Task: estimate the MACE-MPA-0 (machine-learned potential) result for Fe2PdPt in P4/mmm, No. 123 ((100) plane strained biaxially by -1%).
Answer: E_strained − E_unstrained 1.942 meV/atom and mean biaxial stress (tension positive) -2.240 GPa

Q: What does r2SCAN give for TlTaWO6 in Ima2?
A: The cell volume per atom is 15.7 Å³ per atom.

Experimentally, Pb (Fm-3m) has a bulk modulus of 43 GPa (300 K).
Q: What does PET-OMAD-S (machine-learned potential) give for Pb in Fm-3m?
A: The bulk modulus B_0 is 39 GPa.

Q: What does r2SCAN give for HfNbO9Sr3Ta in Amm2, No. 38?
A: The mean density of states in a window of roughly ±0.4 eV centred on E_F is 0.188 states/eV per atom.

Measurements on Na2S (Fm-3m) find a formation enthalpy of -89.8 kcal/mol (291 K).
Task: estimate the HSE06 result for sodium sulfide in Pnma, No. 62.
Answer: heat of formation -1.13 eV per atom

Q: What does phonons alone in r2SCAN, at 300 K give for GeSSc2 in I41/amd, No. 141?
A: The mean free path of conduction electrons at room temperature with the r2SCAN meta-GGA is 19.1 nm.

Task: estimate the LDA result for AuInPdSb in P3m1, No. 156.
Answer: mean density of states in a window of roughly ±0.2 eV centred on E_F 0.362 states/eV per atom and Fermi velocity averaged over the Fermi surface 8.263 10⁵ m/s

When Ga3Ti (I4/mmm) is measured, a = 3.789, c = 8.734 Å (D022).
Q: What does PBEsol give for D022-Ga3Ti?
A: The lattice constant a is 3.745 Å, the unit cell dimension c is 8.677 Å, the mass density is 7.014 g/cm3, the average nearest-neighbor distance is 2.648 Å, the shortest Ga–neighbor distance in the first coordination shell is 2.648 Å and the longest Ga–neighbour distance in the first coordination sphere is 2.866 Å.

Q: What does PBEsol+DMFT at 600 K with a fixed double counting, paramagnetic give for MnReV2 in Fm-3m, No. 225 (double counting: fixed, kelvin: 600)?
A: The calculated paramagnetic-phase band gap from dynamical mean-field theory is 0.0 eV, the ratio of the DMFT effective mass to the band mass is 1.3, the Sommerfeld parameter γ per f.u. in dynamical mean-field theory (DMFT) is 6.3 mJ/(mol K²), the largest long-lived local moment of the paramagnet along a single axis from dynamical mean-field theory is 0.3 μB and the largest single-axis instantaneous local moment from dynamical mean-field theory is 2.04 μB.

Task: estimate the r2SCAN result for CdNa2Se2 in Cmc21, No. 36.
Answer: high-frequency dielectric constant ε_∞ (r2SCAN) 4.99

Task: estimate the r2SCAN+rVV10 result for AgP2S6Tl in P-31c, No. 163.
Answer: mass density 4.30 g/cm3, energy relative to competing phases 41 meV/atom and crystal binding energy relative to isolated atoms 3.39 eV per atom

Q: What does PBEsol give for GeMgS3 in R-3, No. 148?
A: The average electron effective mass is 0.47 m0.

Q: What does r2SCAN give for Cs2Te·3H2O in P3m1, No. 156?
A: The calculated E_g (direct) is 3.08 eV.

Q: What does PBEsol give for Cd3SnSe4 in P4/mmm?
A: The calculated energy gap is 0.00 eV.

Q: What does HSE06@PBE give for GaBAs2 in R3m (remark: doubtful: the step to a band edge, which was taken from another method's bands, may not hold here)?
A: The calculated energy gap is 0.99 eV.

When SrAl2Si2O8 (C2/c) is measured, the refractive index is 1.5871 (at 589 nm, greatest principal value, immersion).
Task: estimate the r2SCAN, of the electrons alone, at long wavelengths result for Sr-celsian (strontium aluminosilicate) in C2/c, No. 15.
Answer: double refraction 0.013 and refractive index 1.586

Q: What does phonons alone in PBEsol, at 300 K give for LiNi4Sn5 in P-6m2, No. 187?
A: The electron λ_mfp(300 K) is 11.2 nm.

Q: What does PBEsol, harmonic give for DyIrSi3 in I4mm, No. 107?
A: The upper edge of the PBEsol phonon spectrum is 469 cm-1, the most negative phonon frequency (PBEsol, 0 if no imaginary modes) is 0 cm-1, the lowest zone-centre optic phonon wavenumber calculated with PBEsol (negative when imaginary) is 94 cm-1, the PBEsol iridium phonon band center is 141 cm-1, the PBEsol rms displacement of Ir along one axis at 298 K is 0.063 Å and the PBEsol rms displacement of Ir along one axis at 0 K is 0.0282 Å.

Task: estimate the MACE-MPA-0 (machine-learned potential) result for ScYAlN3 in P3m1.
Answer: heat of formation -1.50 eV per atom

Q: What does r2SCAN give for Mg2PdPrSi in I4/mmm, No. 139 (remark: 4f moments left out)?
A: The site magnetic moment (max.) is 0.10 μB, the saturation magnetization is 0.03 T, the absolute value of the spin polarization at E_F is 11 % and the FM stabilisation energy against the most favourable competing order is 8.6 meV per magnetic atom.

Q: What does PET-OMAD-S+D3(BJ) (machine-learned potential) give for a sheet of Pt3S2Se4 in C2/m, No. 12 (2-layer stack)?
A: The cleaving energy is 1.08 J/m².

Q: What does PBEsol give for NiAs-type SnCu in P63/mmc (at 6 GPa)?
A: The minimum optical phonon frequency ω_min at the Γ point (imaginary modes negative) is 131.5 cm-1, the e-ph resistivity at room temperature (I ∥ ab) is 4.334 μΩ·cm, the phonon-limited electrical resistivity ρ_c at room temperature is 5.700 μΩ·cm, the electron-phonon coupling strength λ is 0.282 and the electronic mean free path at room temperature is 19.94 nm.

Q: What does r2SCAN, from the Fermi surface give for PdTa in P4/nmm, No. 129?
A: The average plasma frequency is 4.94 eV.

Task: estimate the GLLB-SC result for ordered In0.75Al0.25N in P3m1, No. 156.
Answer: calculated energy gap 0.99 eV